Simulation summary

[r2SCAN+rVV10] rhombohedral PbZrO₃ (space group R3m, No. 160): volume = 14.6 Å³/atom; vs experiment: PbZrO3 (Pbam): volume 14.25 Å³/atom (300 K, diffraction)
[DFT-r2SCAN] Y₃Sc₄S₈ (space group C2/m, No. 12) (remark: metallic, and in good metals electrons carry most of the heat): Pugh's ductility index (B/G) = 1.56, speed of sound (longitudinal) = 6.57 km/s, transverse elastic wave velocity v_t = 3.87 km/s, average acoustic velocity = 4.29 km/s, θ_D = 466 K, theoretical minimum κ_L = 1.1 W m⁻¹ K⁻¹
[DFT-r2SCAN] RhZnGa₄ (space group I4/mcm, No. 140): colour parameter L* = 78, CIELAB red-green coordinate a* = 2, CIELAB b* (+ yellow, − blue) = -1, chroma C* = 3
[DFT-HSE06] RhSF (space group P3m1, No. 156), point defect Cl_S: charge-state transition level (+1/0) referenced to the VBM = 1.18 eV, charge-state transition level (+1/0) under the CBM = 0.86 eV, charge-state transition level (0/-1) referenced to the VBM = 1.83 eV, charge-state transition level (0/-1) under the CBM = 0.22 eV
[r2SCAN+U] GdFeO3-type TbVO₃ (remark: 4f moments left out): maximum local moment m_max = 1.48 μB, J_s = 0.00 T, FM stabilisation energy against the most favourable competing order = -9 meV per magnetic atom; vs experiment: ordered moment 7.89 μB (single crystal, for Tb, 9.5 K, single-crystal neutron diffraction)
[OFR2] AlB2-type MnB2 (space group P6/mmm), +2.25% shear strain between [0001] and [11-20]: total magnetic moment per atom = 0.00 μ_B/atom; vs experiment: unstrained MnB2 (P6/mmm): saturation moment per atom 0.19 μB (per Mn atom, corrected for Mn3B4 impurity)
[r2SCAN+rVV10 with HSE06 band edges] Tl₂O (0001) [R3̄m]/TiO₂ (100) [P4₂/mnm] junction: band offset VBM(film) − VBM(substrate) = 2.60 eV, band offset CBM(film) − CBM(substrate) = 0.188 eV
[DFT-r2SCAN] Co₂NiB (space group Pnma, No. 62): maximum local moment m_max = 1.56 μB, J_s = 1.03 T, absolute DOS spin polarization at E_F = 59 %, FM stabilisation energy against the most favourable competing order = 15 meV per magnetic atom
[DFT-r2SCAN] Ca₂ZrTiSi₂O₁₀ (space group P1̄, No. 2): electron effective mass = 6.10 m0
[r2SCAN+U] LuVO₃ perovskite: number of electrons in occupied 5d states per Lu atom = 1.2, centre of gravity of the occupied Lu 5d states with respect to the top of the valence band = -5.03 eV, number of electrons in occupied 4f states per Lu atom = 14, centre of gravity of the occupied Lu 4f states with respect to the top of the valence band = -3.99 eV, number of electrons in occupied 3d states per V atom = 3.1, centre of gravity of the occupied V 3d states with respect to the top of the valence band = -2.62 eV
[r2SCAN+U+rVV10] KCaCu2Cl6 (space group P-1): Cu–Cl nearest-neighbor distance = 2.19 angstrom, Ca–Cl nearest-neighbor distance = 2.71 angstrom, K–Cl nearest-neighbor distance = 3.04 angstrom
[r2SCAN+rVV10, against HSE06's band edges] Ca₄CdO₅ (space group I4/m, No. 87), point defect Y_Ca: donor energy level below the bottom of the conduction band = 0.16 eV, depth of the deepest CTL from the closest band edge = 0.16 eV